DFT results

Formula; Symmetry; Case; Method; Remark; Result; lab value
LiEuO₂; Pnma, no. 62; -; DFT (r2SCAN); -; volume 13 Å³ per atom; -
Ga₅AlN₅P; Cm, no. 8; neutral vacancy on the N sublattice (VN) (site 3 of 5), periodic cell with 36 atoms; vdW-DF-cx; -; calculated gap between filled and empty levels 0.000 eV; -
Cr₂SeSBr₂; Pmm2, no. 25; -; r2SCAN+rVV10; -; magnetic moment 1.0 μB per atom; -
Bi₂Te₃; C2/m, no. 12; p-type transport; r2SCAN+SOC; The undoped crystal's own electrons and holes change the coefficient by 10 μV/K or more up to 10¹⁹ per cm³ at 300 K, up to 10²⁰ at 600 K and up to 10²⁰ at 900 K, and the second set's often at heavier doping and lower temperature too. Those values, of which some even have their sign reversed, hang on the gap, and on giving electrons and holes the same relaxation time. r2SCAN usually makes a gap too narrow. HSE06 gives these bands a gap of 0.13 eV; "Seebeck coefficient at 300 K (doping 1e+18 per cm³) -25 μV/K; Seebeck coefficient at 300 K (doping 1e+19 per cm³) 175 μV/K; Seebeck coefficient at 300 K (doping 1e+20 per cm³) 144 μV/K; Seebeck coefficient at 300 K (doping 1e+21 per cm³) 42 μV/K"; -
CaLaPd2In4; Amm2; -; DFT (r2SCAN); -; resistivity times mean free path along worst axis 21.6 ×10⁻¹⁶ Ω m²; -
HgBeTe₂; P4̄m2, no. 115; -; r2SCAN+rVV10 and r2SCAN; -; "strongest infrared line 383 cm-1; strongest infrared line's intensity 746 km/mol; total infrared intensity 1151 km/mol; highest polar longitudinal frequency 452 cm-1"; -
LaHgSi; Cmcm, no. 63; -; DFT (r2SCAN); -; "unscreened plasma energy of free electrons 4.23 eV; least unscreened plasma energy over polarisations 3.27 eV; lowest plasmon 12.21 eV; plasmonic quality −ε1/ε2 at 633 nm 0.21; sunlight absorbed by an opaque piece 41 %; daylight through a 10 nm film 24 %"; -
K₂PbO₃; Cmc2₁, no. 36; 300 K; DFT (r2SCAN); -; "cubic forces at classical thermal displacements percent of harmonic 22; four phonon percent of heat carrying phonons scattering 15; tunnelling percent of conductivity 15"; -
AlN; P4₂/mnm, no. 136; -; MEAM (force field); doubtful: it relaxed to a cell whose proportions differ from the given one's by over 8%; volume 11 Å³ per atom; AlN (P63mc): volume 10.43 Å³/atom (diffraction)
amorphous Si44N32C24 at 2.489 g/cm³; -; -; r2SCAN+rVV10; a learned potential made the glass; "Cahill-Pohl minimum thermal conductivity at 300 K 1.5 W/(m K); Cahill-Pohl minimum thermal conductivity at high temperature 2.1 W/(m K); longitudinal speed of sound 9.37 km/s; transverse speed of sound 5.75 km/s"; -
hexagonal Rb₃Bi; P6₃/mmc, no. 194; p-type transport; r2SCAN+SOC; The undoped crystal's own electrons and holes change the coefficient by 10 μV/K or more up to 10²⁰ per cm³ at 300 K, up to 10²¹ at 600 K and up to 10²¹ at 900 K, and the second set's often at heavier doping and lower temperature too. Those values, of which some even have their sign reversed, hang on the overlap, and on giving electrons and holes the same relaxation time. r2SCAN can close a real gap. HSE06 gives these bands no gap; "highest power factor over relaxation time (300 K) 14 ×10¹⁰ W/(m K² s); highest power factor over relaxation time (600 K) 10 ×10¹⁰ W/(m K² s); highest power factor over relaxation time (900 K) 3.4 ×10¹⁰ W/(m K² s)"; -
Rb₂LiTaSe₄; Fddd, no. 70; -; r2SCAN+rVV10; -; "electrons per atom (filled shells, Rb 4p) 6.0; band centre from the valence band top (filled shells, Rb 4p) -10.66 eV; electrons per atom (filled shells, Ta 5d) 3.7; electrons per atom (filled shells, Se 4p) 4.8; band centre from the valence band top (filled shells, Se 4p) -1.74 eV"; -
BaDy2MnO5; Pnma; at 600 K; r2SCAN+U; -; "lattice thermal conductivity within one 100 nm grain (a) 1.6 W/(m K); lattice thermal conductivity within one 100 nm grain (b) 1.9 W/(m K); lattice thermal conductivity within one 100 nm grain (c) 1.4 W/(m K)"; -
Nb4C3; I4/mmm; -; hybrid DFT (HSE06); -; calculated band gap 0.0 eV; -
LaRhGe₂; Cmcm, no. 63; -; DFT (r2SCAN); -; magnetic moment 0.0 μB per atom; -
Ti₂Ru₃BiSb; R3m, no. 160; superlattice with a 2 + 2 repeat; DFT (r2SCAN); -; "density 9.989 g/cm³; mean distance to the nearest neighbour 2.661 Å; lattice constant a 4.420 Å; lattice constant c 43.02 Å; mean distance from Sb to its 11 nearest neighbours 2.874 Å; mean distance from Bi to its 11 nearest neighbours 2.911 Å"; -
LaGaSi; Pmma; -; DFT (r2SCAN); -; "width of hyperbolic range 0.00 eV; mean interband ε2 from 800 to 2500 nm 35"; -
Cu₂ZrP₂; P3̄m1, no. 164; +3% [0001] uniaxial strain; DFT (PBEsol); -; lowest optical phonon at the zone centre (negative if imaginary) 111.4 cm⁻¹; -
FeC₄O₄·2H₂O; R3̄, no. 148; -; r2SCAN+U+rVV10; without LO-TO splitting; highest zone-center phonon 3398 cm⁻¹; -
Hf₃TaMn₄; P4/mmm, no. 123; -; DFT (r2SCAN); -; "magnetisation 0.48 T; spin polarisation at Fermi level -45 %"; -
Sc₂Pd₃Zn; P3̄m1, no. 164; -; DFT (r2SCAN); -; calculated band gap 0.0 eV; -
Ca₅Mg; P4/mmm, no. 123; -; MEAM (force field); -; "elastic constant C44 11.87 GPa; Poisson's ratio (Hill average) 0.295; longitudinal speed of sound in a polycrystal 4.636 km/s; transverse speed of sound in a polycrystal 2.501 km/s; elastic Debye temperature 244.9 K"; -
2H-BaMnO₃; P6₃/mmc, no. 194; -; r2SCAN+U; -; "shear modulus 26.3 GPa; Young's modulus 72.1 GPa; Poisson ratio 0.37; density 5.83 g/cm³; hydrostatic bulk modulus 91.7 GPa; universal anisotropy index 20"; BaMnO3 (β, hexagonal, P63/mmc): density 6.07 g/cm³ (pycnometry)
Ta₂GaSi; R3m, no. 160; -; DFT (r2SCAN); -; "density 10.98 g/cm³; mean distance to the nearest neighbour 2.541 Å; lattice constant a 3.452 Å; lattice constant c 20.21 Å; mean distance from the Si site to its 6 nearest neighbours 2.479 Å"; -